{"formula": "amorphous Al0.58Sr0.22Hf0.2O1.49", "xc": "r²SCAN+rVV10", "remark": "a learned potential made the glass", "harmonic specific heat at 100 K [J/g·K]": 0.184, "harmonic specific heat at 150 K [J/g·K]": 0.279, "harmonic specific heat at 200 K [J/g·K]": 0.357, "harmonic specific heat at 250 K [J/g·K]": 0.418, "harmonic specific heat at 300 K [J/g·K]": 0.466, "harmonic specific heat at 400 K [J/g·K]": 0.530}
{"formula": "C16H14BrNO4", "sg": "No. 4", "xc": "r²SCAN+rVV10", "nitrogen 2p occupation number per atom": 3.5, "occupied N 2p band centre relative to the VBM [eV]": -5.13, "bromine 4p occupation number per atom": 5.0, "occupied Br 4p band centre relative to the VBM [eV]": -2.60}
{"formula": "crystalline Be deposited on a-HfSiO4, with 4.5 O/nm² at the interface", "xc": "r2SCAN", "remark": "a learned potential made the glass; this method failed its lab check", "EWF [eV]": 3.930}
{"formula": "NaCaVO4", "sg": "No. 63", "xc": "r2SCAN", "mean atomic volume [Å3/atom]": 13.8, "experiment": "volume = 13.80 Å³/atom (diffraction)"}